First-principles data

According to HSE06, a B dopant on a Si site next to a B dopant on a Si site in hafnon (hafnium(IV) silicate) has a defect magnetic moment μ in the q = -2 state of 0 μ_B.
According to mBEEF, RbCaVI2Cl4 (C2) (spin polarisation off) (remark: doubtful: it includes the strain energy of another functional's geometry) has a total energy referenced to the ferromagnetically initialised calculation of 1856 meV per V atom.
At the r2SCAN+rVV10 shifted to the HSE06 gap level, K2NaInAs2 (Ibam) shows a refractive index for 589 nm light polarised parallel to the a-axis of 3.11, an index of refraction for b-polarized light (589 nm) of 3.16 and a RI at 589 nm (along c) of 3.33.
At the HSE06 level, SrGa2N2 (R-3m) shows a calculated VBM–CBM gap of 1.77 eV.
At the r²SCAN level, strontium acetylide (P-1) shows a net spin moment of 0.00 μ_B/atom.
At the r²SCAN level, LaPdGe3 (P2/m) shows an unscreened Drude plasma energy of 3.72 eV, a minimum unscreened plasma energy over polarizations of 2.29 eV, a ħω of the lowest plasmon of 14.08 eV, a solar absorptivity of the opaque material of 45 %, a visible light transmittance of a 10 nm film of 24 % and a bandwidth of hyperbolic dispersion of 0.00 eV.
At the r2SCAN with HSE06 band edges level, O vacancy in Ba2CaC6O6N6 (R-3) (in equilibrium with the phases into which the crystal would decompose) (remark: further charges may be stable) shows a formation energy at the VBM for charge state +2 of -1.14 eV, a formation energy at the VBM for charge state +1 of -0.27 eV, a formation energy at the VBM for charge state 0 of 2.00 eV, a formation energy at the VBM for charge state -1 of 7.30 eV and a formation energy at the VBM for charge state -2 of 13.32 eV.
According to r2SCAN+rVV10, NaLiZn2Br6 (C2/c) has an E(VB) − E(VB−1) of 0.17 eV.
According to HSE12, PdGeS3 (Cmc21) has a calculated VBM–CBM gap of 2.06 eV.
At the r²SCAN level, Ba3Ga4Sn4 (Immm) shows a dip position in the reflection spectrum of 660 nm and a reflectivity at the dip wavelength of 48 %.
According to PBEsol, LaLuV2O8 (I-4m2) ((100)-plane biaxial strain: -2.4%) (remark: doubtful) has a directionally averaged hole effective mass (harmonic mean) of 1.431 m₀.
According to GFN1-xTB (tight binding), WSe3 (Im-3) has a frequency of the lowest Γ-point optical mode (negative values denote imaginary frequencies) of 102.4 cm⁻¹.
At the r²SCAN level, LuFe2Si2 (I4/mmm) shows an ε2 at 3 eV excluding the intraband (Drude) term of 11 and an ε2 at 5 eV excluding the intraband (Drude) term of 8.5.
At the r²SCAN level, PrRu4As12 (Im-3) shows a shear modulus G of 81.0 GPa, an elastic modulus of 203 GPa, a Poisson ratio of 0.25, a density of 7.70 g/cm³, a bulk modulus of 137 GPa and a universal elastic anisotropy index of 0.04.
In the lab, NbFeSb (F-43m) shows a band gap of 0.41 eV (room-temperature FTIR reflectance). At the M11 level, NbFeSb (F-43m) shows a calculated VBM–CBM gap of 5.85 eV.
At the r2SCAN+U level, Cs2NiMnO4 (P2) (remark: the magnetic order is undecided) shows a largest local moment of 3.56 μ_B, a magnetisation μ0M of 0.24 T and an energy change from FM to the most stable non-FM ordering of -95 meV per magnetic atom.
At the r²SCAN level, Pd2Au5Ga (Pbam) shows a mean imaginary dielectric constant ε₂ due to interband transitions at wavelengths of 800 to 2500 nm of 48.
At the HSE06 level, the (110) face of Dy3InS6 (Pnnm) (terminated by S (out of In2S4), with S beneath, from the bulk band edges) (remark: 4f levels left out) shows a surface electron affinity of 4.54 eV.
According to r²SCAN, Sr2LaPd2 (P4/mbm) has an ε2 at 0.5 eV excluding the intraband (Drude) term of 44, an ε2 at 0.75 eV excluding the intraband (Drude) term of 34, an ε2 at 1 eV excluding the intraband (Drude) term of 30, an ε2 at 1.25 eV excluding the intraband (Drude) term of 25, an ε2 at 1.5 eV excluding the intraband (Drude) term of 17 and an ε2 at 2 eV excluding the intraband (Drude) term of 15.
At the r2SCAN+rVV10 level, BaSrPBr (R3m) shows an E(VB) − E(VB−1) of 0.00 eV.
According to r²SCAN, Sr3Zn2Al3 (Cmcm) has a real part of the dielectric function at 633 nm of -0.71 and an ε2 at 633 nm of 17.
According to r²SCAN, As-doped TiSi(101)/Si(001) interface (As on Si site) (1.69·10¹⁴ at./cm²) (remark: a nearly equal site gives another shift; an idealized interface; this method failed its lab check) has a solute segregation energy ΔE_seg referenced to a bulk-like site in Si of -0.75 eV, an energy to transfer the dopant from the TiSi interior to the interface of -0.36 eV, an impurity energy in bulk TiSi relative to bulk silicon of -0.39 eV and a change in n-type Schottky barrier height (doped − undoped) of -0.32 eV.
At the r²SCAN level, a neutral C vacancy in ζ-Fe2N-type tungsten hemicarbide (C-rich conditions) shows a formation energy E_f of 0.33 eV.
At the r2SCAN+SOC level, Ge3Pb3C2 (R3m) shows a calculated VBM–CBM gap of 0.00 eV.